{"compound": "Sr2OI2", "space_group": "Ibam, No. 72", "method": "vdW-DF-cx", "calculated minimum direct band gap [eV]": 3.366}
{"compound": "Cr3TiN4", "space_group": "P-6m2, No. 187", "method": "r2SCAN meta-GGA", "largest site-resolved magnetic moment [μB]": 1.07, "net magnetization [T]": 0.00, "magnitude of the spin polarization at the Fermi level [%]": 0.00, "energy change from FM to the most stable non-FM ordering [meV per magnetic atom]": -5}
{"compound": "Hf2NbFe8Al", "space_group": "R3m", "method": "the RPA on formation and cohesion (on r2SCAN's orbitals)", "RPA cohesive energy [eV per atom]": 4.96, "formation energy in the random phase approximation [eV per atom]": -0.238}
{"compound": "LaCo2Ga2", "space_group": "I4/mmm, No. 139", "method": "r2SCAN meta-GGA", "reflectance (λ = 450 nm) [%]": 43, "reflectance (λ = 550 nm) [%]": 53, "reflectance (λ = 633 nm) [%]": 62, "reflectance (λ = 650 nm) [%]": 63}
{"compound": "V4Ge2CN", "space_group": "P-3m1", "method": "r2SCAN meta-GGA", "NN V–N separation [Å]": 2.02, "NN V–C separation [Å]": 2.03, "NN V–Ge separation [Å]": 2.63}
{"compound": "ordered Zr0.5Ti0.5CoIrZn", "space_group": "P-4m2, No. 115", "method": "r2SCAN meta-GGA", "electric field gradient (EFG) Vzz at titanium nuclei [×10²¹ V/m²]": 0.25, "EFG asymmetry parameter η at the Ti site": 0.64, "absolute value of eQV_zz/h at the titanium nucleus [MHz]": 1.46, "highest-frequency Ti NQR line [MHz]": 0.300}
{"compound": "CaGaN", "space_group": "P4/nmm", "method": "HSE06 + SOC", "intrinsic Seebeck coefficient at room temperature with DOS scattering [μV K⁻¹]": -4, "intrinsic Seebeck coefficient at 600 K with DOS scattering [μV K⁻¹]": -9, "intrinsic Seebeck coefficient at 900 K with DOS scattering [μV K⁻¹]": -12}
{"compound": "La4Co3Al16", "space_group": "P4/mmm, No. 123", "method": "r2SCAN meta-GGA", "absorption cross section per particle volume (C_abs/V) for a small sphere immersed in water, 400 to 700 nm [μm²/μm³]": 10, "absorption cross section per particle volume (C_abs/V) for a small sphere immersed in water, 700 to 1350 nm [μm²/μm³]": 4.1}
{"compound": "(100) Ca3Tl surface", "space_group": "Fm-3m, No. 225", "system": "terminated by half a plane of Ca, with CaTl beneath", "method": "r2SCAN meta-GGA", "outward shift δz of outer Ca atoms with respect to mid-slab [Å]": -0.41}
{"compound": "Ca2Pt8P", "space_group": "Amm2, No. 38", "method": "r2SCAN meta-GGA", "Bader partial charge averaged over Ca sites [e]": 1.49, "Bader partial charge averaged over Pt sites [e]": -0.41, "Bader partial charge averaged over P sites [e]": 0.33}
{"compound": "MgHg2Cd2Te5", "space_group": "I-4m2", "method": "r2SCAN+rVV10", "bulk modulus B0 [GPa]": 42}
{"compound": "CaZn(AsO4)F", "space_group": "C2/c", "method": "r2SCAN meta-GGA", "enthalpy of formation [eV per atom]": -2.30}
{"compound": "TbOsGa3", "space_group": "Pm-3m, No. 221", "method": "r2SCAN meta-GGA", "plasma frequency ωp [eV]": 3.6, "square root of the mean-square Fermi velocity [×10⁶ m/s]": 0.45, "logarithmic average phonon frequency ω_log [meV]": 13, "coupling-weighted RMS phonon energy [meV]": 15, "λ⟨(ħω)²⟩ [meV²]": 120, "energy below which phonons contribute 50% of the EPC constant λ [meV]": 14}
{"compound": "MoS2", "space_group": "P42/mnm, No. 136", "method": "DFT-LDA", "electronic density of states near the Fermi level (within about 0.2 eV) [states/eV per atom]": 0.647}
{"compound": "C28H15N5", "space_group": "P-1, No. 2", "system": "pressurized to 2 GPa", "method": "HSE06+D3(BJ)", "remark": "doubtful: the cell isn't fully relaxed", "cell volume per atom [Å³ per atom]": 9.1, "experimental value": "C28H15N5 (P-1) at ambient pressure: volume 10.91 Å³/atom (293 K, diffraction)"}
{"compound": "Zn3Ta2O8", "space_group": "C2/c", "system": "(110) surface", "method": "r2SCAN meta-GGA", "E_surf [J/m²]": 0.74}
{"compound": "ordered Mg0.75Cd0.125Zn0.125O", "space_group": "P4/mmm, No. 123", "system": "N_O center, Wyck. 2f, x/a = 0, y/b = 0.5, z/c = 0", "method": "HSE06 hybrid DFT", "charge-state transition level (0/-) referenced to the VBM [eV]": 0.86, "charge-state transition level (0/-) under the CBM [eV]": 2.11}
{"compound": "B82-Zr2Al", "method": "r2SCAN meta-GGA", "enthalpy of formation [eV per atom]": -0.39}
{"compound": "Ba2MgBiAs", "space_group": "Cmc21, No. 36", "method": "r2SCAN+rVV10", "Ba 5p electron count per atom (filled states)": 6.0, "occupied Ba 5p band center relative to the valence band maximum [eV]": -13.59, "Bi 6s electron count per atom (filled states)": 1.8, "occupied Bi 6s band center relative to the valence band maximum [eV]": -9.90, "Bi 6p electron count per atom (filled states)": 4.9, "occupied Bi 6p band center relative to the valence band maximum [eV]": -1.38}
{"compound": "Cs3Ag2MnCl8", "space_group": "P-3m1, No. 164", "method": "HSE06 hybrid DFT", "calculated band gap [eV]": 0.00}
{"compound": "InNbO4", "space_group": "P2/c, No. 13", "system": "biaxially strained by -2% in the (001) plane", "method": "GGA-PBEsol", "remark": "doubtful", "direction-averaged hole mass mh (harmonic mean) [m0]": 1.938}
{"compound": "PtSe2/PtSTe bilayer", "method": "r2SCAN+rVV10 with HSE06 band edges", "remark": "this method failed a lab check: barrier for holes", "valence band offset (bottom layer relative to the top layer) [eV]": 0.659}
{"compound": "La6SnGe2", "space_group": "Immm, No. 71", "method": "r2SCAN meta-GGA", "average Bader volume of La [Å3]": 30.0, "average Bader volume of Sn [Å3]": 45.1, "average Bader volume of Ge [Å3]": 29.9}
{"compound": "C17H12MnNO4", "space_group": "P-1, No. 2", "method": "r2SCAN+rVV10", "electric field gradient (EFG) Vzz at nitrogen nuclei [×10²¹ V/m²]": -4.75, "EFG asymmetry parameter η at the N site": 0.26, "absolute value of eQV_zz/h at the nitrogen nucleus [MHz]": 2.35, "highest-frequency N NQR line [MHz]": 1.91, "electric field gradient (EFG) Vzz at manganese nuclei [×10²¹ V/m²]": 4.53, "EFG asymmetry parameter η at the Mn site": 0.66}